Task: estimate the PET-OMAD-S (machine-learned potential) result for hexagonal ZnSe.
Answer: S at 298.15 K 72.78 J/(mol K)
Experimentally, ZnSe (α, F-43m) has a standard entropy of 68.1 J/(mol K) (298.15 K, Knudsen effusion).

Task: estimate the PBEsol, harmonic result for Pt2HgTe (space group P-6m2) (element: Te).
Answer: edge ratio ν$_{high}$/ν$_{low}$ of the lowest-frequency vibrational band gap calculated with PBEsol (1 if no gap opens) 1, PBEsol zero-point energy 18.7 meV atom⁻¹, vibrational entropy at 298 K (PBEsol) 182.4 J/(mol K), harmonic lattice specific heat at 298 K computed with the PBEsol functional 97.6 J/(mol K), average Te vibrational frequency (PBEsol) 114 1/cm and 1D u$_{rms}$ (Te, 298 K, PBEsol) 0.085 Å

Task: estimate the PBEsol result for ordered Mg$_{0.5}$Zn$_{0.5}$Ag (space group #225).
Answer: lowest Γ-point phonon frequency excluding acoustic modes (imaginary reported as negative) 99.75 1/cm, average linear thermal expansion coefficient at room temperature 21.53 ppm/K, Grüneisen parameter at room temperature 2.427, constant-pressure heat capacity (Cp) at room temperature 50.36 J/(mol K) and S at 298.15 K 80.60 J/(mol K)

Task: estimate the PET-OMAD-S (machine-learned potential) result for chalcopyrite GaP$_{0.5}$As$_{0.5}$.
Answer: lowest Γ-point phonon frequency excluding acoustic modes (imaginary reported as negative) 77.26 1/cm, average linear thermal expansion coefficient at room temperature 3.941 ppm/K, Grüneisen parameter at room temperature 0.475, constant-pressure heat capacity (Cp) at room temperature 45.36 J/(mol K) and S at 298.15 K 60.96 J/(mol K)
When GaP0.5As0.5 (alloy, F-43m) is measured, the linear thermal expansion coefficient is 5.91 10⁻⁶/K (lattice constant measurements).

Q: What does PBEsol give for SnPbTe$_2$ (space group #123)?
A: The constant-pressure heat capacity (Cp) at room temperature is 103.20 J/(mol K) and the S at 298.15 K is 211.36 J/(mol K).

Q: What does PBEsol, harmonic give for LiN (space group P4/mbm)?
A: The edge ratio ν$_{high}$/ν$_{low}$ of the lowest-frequency vibrational band gap calculated with PBEsol (1 if no gap opens) is 2.24, the PBEsol zero-point energy is 84.3 meV atom⁻¹, the vibrational entropy at 298 K (PBEsol) is 28.8 J/(mol K) and the harmonic lattice specific heat at 298 K computed with the PBEsol functional is 35.2 J/(mol K).

Q: What does PET-MAD, harmonic (on a structure that the potential relaxed and DFT didn't) give for rock-salt ScS (space group #225)?
A: The MLIP ratio of the top to the bottom of the first phonon gap (1 if gapless) is 1.44, the zero-point vibrational energy (ZPVE) from a machine-learning interatomic potential is 41.0 meV atom⁻¹, the vibrational entropy at 298 K from a machine-learning potential is 53.8 J/(mol K) and the harmonic heat capacity at 298 K by a learned potential is 45.0 J/(mol K).

Task: estimate the a learned potential, harmonic, at constant volume, on a structure that the potential relaxed and DFT didn't result for YPd$_5$Be$_2$ (space group #139) (element: Be).
Answer: harmonic heat capacity at 298 K by a learned potential 181.6 J/(mol K)

Task: estimate the harmonic phonons (r²SCAN+U, with PBEsol+U's Born charges) result for BeAl$_2$VO$_6$ (space group #33).
Answer: first phononic bandgap edge ratio f$_{upper}$/f$_{lower}$ from r2SCAN+U (1 when there is no gap) 1.02, r2SCAN+U ZPE 93.0 meV atom⁻¹, r2SCAN+U vibrational entropy S$_{vib}$ at 298 K 108 J/(mol K) and phonon heat capacity at 298 K in the harmonic approximation (r2SCAN+U) 158 J/(mol K)

Task: estimate the r²SCAN+rVV10, harmonic result for B$_8$Se$_6$S$_9$ (space group #176).
Answer: ratio of the frequencies just above and just below the lowest phonon gap in r2SCAN (1 for a gapless spectrum) 1.07, zero-point energy (ZPE) calculated with r2SCAN 69.3 meV atom⁻¹ and DFT (r2SCAN) vibrational entropy at T = 298 K 610 J/(mol K)

Q: What does PBEsol+DMFT at 600 K with a fixed double counting, paramagnetic give for orthorhombic MnP (space group Pnma) (double counting: fixed, kelvin: 600)?
A: The DMFT bandgap E$_g$ in the PM phase is 0.0 eV, the effective mass enhancement from dynamical mean-field theory is 2.3, the Sommerfeld coefficient γ per formula unit from DMFT is 14.0 mJ/(mol K²), the maximum persistent local magnetic moment along one axis in the paramagnetic state (DMFT) is 1.1 μB and the maximum root-mean-square z component of the instantaneous local moment in DMFT is 2.19 μB.
When MnP (Pnma) is measured, the band gap is 0 eV (a metal, no gap) and the Sommerfeld coefficient is 8.3 mJ/(mol K²) (roughly).

Task: estimate the PBEsol, harmonic result for NaZnP (space group #194) (element: Na).
Answer: edge ratio ν$_{high}$/ν$_{low}$ of the lowest-frequency vibrational band gap calculated with PBEsol (1 if no gap opens) 1.44, PBEsol zero-point energy 33.5 meV atom⁻¹, vibrational entropy at 298 K (PBEsol) 99.6 J/(mol K), harmonic lattice specific heat at 298 K computed with the PBEsol functional 69.3 J/(mol K), average Na vibrational frequency (PBEsol) 139 1/cm and 1D u$_{rms}$ (Na, 298 K, PBEsol) 0.146 Å

Task: estimate the PBEsol, harmonic, at constant volume result for SmCo2P2 (space group I4/mmm).
Answer: harmonic lattice specific heat at 298 K computed with the PBEsol functional 110.0 J/(mol K)

Task: estimate the PET-OMAD-S (machine-learned potential) result for wurtzite BP (space group #186) (at 8 GPa).
Answer: S at 298.15 K 20.90 J/(mol K)
As measured, BP (F-43m) at ambient pressure has a standard entropy of 27 J/(mol K).

Task: estimate the PBEsol result for zinc-blende CdSe (space group F-43m).
Answer: average linear thermal expansion coefficient at room temperature 3.649 ppm/K, Grüneisen parameter at room temperature 0.406, constant-pressure heat capacity (Cp) at room temperature 48.18 J/(mol K) and S at 298.15 K 86.26 J/(mol K)
When CdSe (P63mc) is measured, the linear thermal expansion coefficient is 3.8 10⁻⁶/K (300 K) and the heat capacity is 11.855 cal/(mol K) (298 K). When CdSe (α, P63mc) is measured, the standard entropy is 86.3 J/(mol K) (298.15 K, emf).

Task: estimate the harmonic phonons (r²SCAN+U, with PBEsol+U's Born charges) result for Na$_3$CoF$_6$ (space group #14).
Answer: r2SCAN+U vibrational entropy S$_{vib}$ at 298 K 262 J/(mol K), min ω$_{ph}$(q) over cell-doubling q (r2SCAN+U, < 0 if imaginary) 43 1/cm, first phononic bandgap edge ratio f$_{upper}$/f$_{lower}$ from r2SCAN+U (1 when there is no gap) 1.05, ω$_{max}$(Γ) (r2SCAN+U, no LO-TO splitting) 526 1/cm, largest imaginary phonon frequency (r2SCAN+U, reported as negative, 0 if none) 0 1/cm and lowest q = 0 optical phonon wavenumber at the r2SCAN+U level (negative for an unstable mode) 69 1/cm

Task: estimate the r²SCAN, harmonic result for SiN (space group #36).
Answer: ratio of the frequencies just above and just below the lowest phonon gap in r2SCAN (1 for a gapless spectrum) 1.22, zero-point energy (ZPE) calculated with r2SCAN 105.9 meV atom⁻¹ and DFT (r2SCAN) vibrational entropy at T = 298 K 21.0 J/(mol K)

Task: estimate the PBEsol result for Heusler TiNi$_2$Ga (space group #225).
Answer: lowest Γ-point phonon frequency excluding acoustic modes (imaginary reported as negative) 123.1 1/cm, average linear thermal expansion coefficient at room temperature 12.03 ppm/K, Grüneisen parameter at room temperature 2.074, constant-pressure heat capacity (Cp) at room temperature 97.68 J/(mol K) and S at 298.15 K 129.36 J/(mol K)

Q: What does PBEsol give for Rh?
A: The average linear thermal expansion coefficient at room temperature is 7.693 ppm/K, the Grüneisen parameter at room temperature is 2.293, the constant-pressure heat capacity (Cp) at room temperature is 24.68 J/(mol K) and the S at 298.15 K is 30.68 J/(mol K).
Experiment gives Rh (Fm-3m) a linear thermal expansion coefficient of 8.2 10⁻⁶/K (fcc), a Grüneisen parameter of 2.3 (fcc, 293 K), a heat capacity of 24.7 J/(mol K) (fcc, 298 K) and a standard entropy of 31.5 J/(mol K) (298 K).

Task: estimate the PET-OMAD-S (machine-learned potential) result for pyrite FeS$_2$.
Answer: lowest Γ-point phonon frequency excluding acoustic modes (imaginary reported as negative) 199.8 1/cm, average linear thermal expansion coefficient at room temperature 8.552 ppm/K, Grüneisen parameter at room temperature 1.593, constant-pressure heat capacity (Cp) at room temperature 62.04 J/(mol K) and S at 298.15 K 52.65 J/(mol K)
In the lab, it shows a linear thermal expansion coefficient of 9.25 10⁻⁶/K (283 to 338 K, precision X-ray powder diffraction), a Grüneisen parameter of 1.47 (298 K, from measured expansion, compressibility, heat capacity), a heat capacity of 62.17 J/(mol K) (298 K) and a standard entropy of 52.9 J/(mol K) (pyrite, 298 K).

Q: What does PBEsol give for corundum-type In$_2$S$_3$?
A: The lowest Γ-point phonon frequency excluding acoustic modes (imaginary reported as negative) is 61.08 1/cm, the average linear thermal expansion coefficient at room temperature is 9.069 ppm/K, the Grüneisen parameter at room temperature is 1.239, the constant-pressure heat capacity (Cp) at room temperature is 116.50 J/(mol K) and the S at 298.15 K is 162.75 J/(mol K).
As measured, In2S3 (I41/amd) has a heat capacity of 118 J/(mol K) (298.15 K). As measured, In2S3 (SOL-A) has a standard entropy of 39.1 cal/(mol K) (298 K). As measured, In2S3 (tetragonal beta, ordered-vacancy defect spinel, I41/amd) has a linear thermal expansion coefficient of 6.7 10⁻⁶/K (along c, 309 to 704 K, temperature-dependent synchrotron powder XRD).

Task: estimate the PET-OMAD-S (machine-learned potential) result for TaMo$_3$ (space group #123).
Answer: lowest Γ-point phonon frequency excluding acoustic modes (imaginary reported as negative) 123.9 1/cm, average linear thermal expansion coefficient at room temperature 5.419 ppm/K, basal-plane linear expansion coefficient α$_⊥$ at room temperature 5.327 ppm/K, linear thermal expansion coefficient parallel to the c axis at room temperature 5.602 ppm/K, Grüneisen parameter at room temperature 1.584 and constant-pressure heat capacity (Cp) at room temperature 94.16 J/(mol K)

Q: What does PBEsol give for ε-TiH$_2$ (space group #139)?
A: The lowest Γ-point phonon frequency excluding acoustic modes (imaginary reported as negative) is 1144 1/cm, the average linear thermal expansion coefficient at room temperature is 5.388 ppm/K, the Grüneisen parameter at room temperature is 1.097, the constant-pressure heat capacity (Cp) at room temperature is 27.756 J/(mol K) and the S at 298.15 K is 27.021 J/(mol K).
As measured, it has a heat capacity of 30.3 J/(mol K) (298.15 K) and a standard entropy of 29.7 J/(mol K) (298.15 K). As measured, TiH2 (Fm-3m) has a linear thermal expansion coefficient of 12.53 10⁻⁶/K (powder, 303 to 673 K, in-situ EXAFS).

Task: estimate the PET-OMAD-S (machine-learned potential) result for LaYRu$_4$Si$_4$ (space group #65).
Answer: average linear thermal expansion coefficient at room temperature 6.027 ppm/K, Grüneisen parameter at room temperature 1.122, constant-pressure heat capacity (Cp) at room temperature 223.1 J/(mol K) and S at 298.15 K 272.6 J/(mol K)